Calculated properties

Formula & Space group & Case & Theory & Remark & Result & measured \\
\hline
amorphous Si-Al-O-N (cation ratio Si:Al = 60:40, N/(N+O) = 0.33) & - & - & r2SCAN with HSE06's shift & a learned potential made the glass & computed Tauc bandgap E_g 5.443 eV; refractive index at a wavelength of 633 nm 1.739 & - \\
gamma-Sr2GeSe4 & - & p-type carriers & r2SCAN+SOC & - & Seebeck coefficient at 900 K and a carrier concentration of 1e+18 cm⁻³ 748 μV/K; Seebeck coefficient at 900 K and a carrier concentration of 1e+19 cm⁻³ 550 μV/K; Seebeck coefficient at 900 K and a carrier concentration of 1e+20 cm⁻³ 352 μV/K; Seebeck coefficient at 900 K and a carrier concentration of 1e+21 cm⁻³ 160 μV/K & - \\
hexagonal RuPuSb & P-62m & - & DFT (r2SCAN) & - & Ru–Sb nearest-neighbor distance 2.77 Å; Pu–Ru nearest-neighbor distance 3.01 Å & - \\
orthorhombic HTeO3 & Pna21 & V_O, Wyckoff position 4a (0.15, 0.84, 0.22) & hybrid DFT (HSE06) & - & (0/+2) CTL above the VBM 0.62 eV; (0/+2) CTL below the CBM 3.34 eV & - \\
tetragonal Mn2ScSi2 & I4/mmm & - & DFT (r2SCAN) & - & unscreened intraband plasma energy 3.54 eV; lowest principal unscreened plasma frequency 3.37 eV; solar absorptance at zero transmittance 46 %; visible light transmission (VLT) through a 10 nm film 27 %; interband ε_2 averaged over 800–2500 nm 30 & - \\
orthorhombic Ga2Zn5Ca & Immm & - & DFT (r2SCAN) & - & Drude plasma frequency 5.86 eV; rms electron group velocity at E_F 10.4 ×10⁵ m/s; resistivity–mean free path product (ρλ) 15.2 ×10⁻¹⁶ Ω m²; minimum plasma frequency 5.37 eV; maximum plasma energy ħω_p 6.28 eV; resistivity–mean free path product along the best axis 13.8 ×10⁻¹⁶ Ω m² & - \\
tetragonal Pt3IrLa2Si4 & P-4m2 & - & DFT (r2SCAN) & - & intensity reflection coefficient at 450 nm 43 %; intensity reflection coefficient at 550 nm 45 %; intensity reflection coefficient at 633 nm 46 %; intensity reflection coefficient at 650 nm 47 % & - \\
tetragonal AlCuFe & P4/nmm & ↑↓↑↓ spin order & SCAN+rVV10 & - & maximum local spin moment 1.677 Bohr magnetons & - \\
wurtzite AlSb & - & - & rSCAN & - & atomic volume 29.4 Å3/atom & AlSb (F-43m): volume 28.86 Å³/atom (diffraction) \\
monoclinic Ga4In2O9 & C2/m & - & HSE06, on the structure from r2SCAN & - & high-frequency dielectric constant (HSE06) 3.65 & - \\
monoclinic CaTi3O13P3 & P21/m & - & r2SCAN+U & - & elastic constant C46 8.3 GPa & - \\
tetragonal AlCuTe2 & I-42d & - & r2SCAN+rVV10 & - & lattice contribution to the thermal conductivity along a at 300 K (Boltzmann transport, r2SCAN functional) 11.06 W/m-K; κ_ph(300 K) parallel to b from the Peierls–Boltzmann equation at the r²SCAN level 11.06 W/m-K; c-axis phonon thermal conductivity κ_ph at T = 300 K (Boltzmann transport equation, r²SCAN meta-GGA) 10.71 W/m-K; mean free path above which phonons carry half of the heat at 300 K (Boltzmann transport, r²SCAN) 198.5 nm; direction-averaged phonon thermal conductivity of the isotopically pure crystal at 300 K from the Boltzmann transport equation with r2SCAN 11.20 W/m-K; fractional four-phonon contribution to the inverse lifetime of heat-carrying phonons at 300 K from Boltzmann transport theory at the r2SCAN level 17.0 % & thermal conductivity 5.6 W/(m K) (300 K, less the electrons' part), thermal conductivity 0.0325 W/(cm K) (chalcopyrite) \\
hexagonal PdIrMg4Si2 & P-6m2 & - & DFT (r2SCAN) & - & computed E_g (with SOC) 0.00 eV & - \\
cubic Al4NbZr & F-43m & - & DFT (r2SCAN) & - & atomic volume 16.6 Å3/atom & - \\
RuRh4In5 & P4/mmm & - & DFT (r2SCAN) & - & electron occupation of the 4d subshell per ruthenium atom 7.6; barycentre of the filled part of the Ru 4d band referenced to the Fermi energy -1.71 eV; electron occupation of the 4d subshell per rhodium atom 8.5; barycentre of the filled part of the Rh 4d band referenced to the Fermi energy -2.53 eV; electron occupation of the 5s subshell per indium atom 0.9; barycentre of the filled part of the In 5s band referenced to the Fermi energy -6.92 eV & - \\
ilmenite-type SnZnO3 & R-3 & V_O^{0}, in the oxygen-rich limit & DFT (r2SCAN) & - & ΔE_f without atomic relaxation 4.60 eV; Δμ_tot 0.0 Bohr magnetons & - \\
tetragonal GaRu2Y5 & I4/mcm & - & DFT (r2SCAN) & - & Bader partial charge averaged over Y sites 1.37 e; Bader partial charge averaged over Ru sites -2.31 e; Bader partial charge averaged over Ga sites -2.21 e & - \\
Pb2EuS3 & P-3m1 & 151Eu Mössbauer spectrum & r2SCAN+rVV10 & - & δ(Eu) relative to EuF3 -10.8 mm/s; quadrupole coupling eQV_zz at the Eu site 2.35 mm/s; main component V_zz of the EFG tensor at Eu 1.87 ×10²¹ V/m²; EFG asymmetry (Eu) 0.00 & - \\
triclinic NbAsF10 & P-1 & - & r2SCAN+rVV10 & - & elastic constant C24 -0.2 GPa; elastic constant C25 0.8 GPa; elastic constant C26 0.8 GPa; elastic constant C34 0.9 GPa; elastic constant C35 -0.4 GPa; elastic constant C36 -0.5 GPa & - \\
tetragonal Au3Y2Ca & P4/mmm & - & DFT (r2SCAN) & - & bulk elastic modulus 76 GPa & - \\
cubic GaRh7 & Fm-3m & - & DFT (r2SCAN) & - & Bader partial charge averaged over Rh sites -0.11 e; Bader partial charge averaged over Ga sites 0.74 e & - \\
CsAg(NO3)2 & C2/m & - & DFT (r2SCAN) & - & modulus of rigidity 6.6 GPa; Young's modulus (Y) 17.9 GPa; lateral contraction ratio ν 0.36; density ρ 3.86 g cm⁻³; modulus of hydrostatic compression 20.7 GPa; universal anisotropy index A^U 3.6 & - \\
Na2YBiSe4 & P2/m & on the lattice of Na2AcBiSe4 & hybrid DFT (HSE06) & without LO-TO splitting & highest Γ-point phonon frequency 185 cm-1 & - \\
cubic InRhRuSc & F-43m & - & DFT (r2SCAN) & - & atomic volume 16.4 Å3/atom & - \\
TiV2MoN4 & P3m1 & Sb substituting for Mo, 1 in 4 & hybrid DFT (HSE06) & - & energy of substitution 5.95 eV & - \\
InGa2AlAs4 & I-4 & - & PET-OMat-S+D3(BJ) (machine-learned potential) & without LO-TO splitting & highest Γ-point phonon frequency 341 cm-1 & - \\
La6Ga2Al & Immm & - & DFT (r2SCAN) & - & Bader partial charge averaged over La sites 0.83 e; Bader partial charge averaged over Ga sites -1.57 e; Bader partial charge averaged over Al sites -1.84 e & - \\
D019 Co3W & - & evaluated at temperature T = 600 K & DFT (r2SCAN) & metallic, and in good metals electrons carry most of the heat; the lattice part leaves out scattering by electrons, so may be too high & lattice contribution to the thermal conductivity 9.0 W/m-K; isotopically pure lattice thermal conductivity 9.0 W/m-K; phonon thermal conductivity for a grain size of 100 nm 7.1 W/m-K; lattice contribution to the thermal diffusivity 2.5 mm²/s; constant-volume heat capacity 3.52 MJ/(m³ K); anharmonic linewidth/frequency (heat-capacity-weighted, %) 0.89 & - \\
tetragonal CuMgAs & P4/nmm & Ge_As, in the growth regime where the defect forms most readily & r2SCAN with HSE06 band edges & - & formation energy with the Fermi level at midgap 0.82 eV & - \\
amorphous Ge–As–Se (32 at.% Ge, 33 at.% As and 35 at.% Se) & - & - & r2SCAN+rVV10 & a learned potential made the glass & harmonic phonon specific heat at 500 K 0.323 J/g·K; harmonic phonon specific heat at 600 K 0.325 J/g·K & - \\
orthorhombic Au2AgCa & Cmcm & - & DFT (r2SCAN) & - & Bader partial charge averaged over Ca sites 1.42 e; Bader partial charge averaged over Ag sites -0.01 e; Bader partial charge averaged over Au sites -0.70 e & - \\
monoclinic MoCaSr2O6 & P21/c & free carriers (electrons) & r2SCAN+SOC & - & Seebeck coefficient at 900 K and a carrier concentration of 1e+18 cm⁻³ -766 μV/K; Seebeck coefficient at 900 K and a carrier concentration of 1e+19 cm⁻³ -568 μV/K; Seebeck coefficient at 900 K and a carrier concentration of 1e+20 cm⁻³ -371 μV/K; Seebeck coefficient at 900 K and a carrier concentration of 1e+21 cm⁻³ -181 μV/K & - \\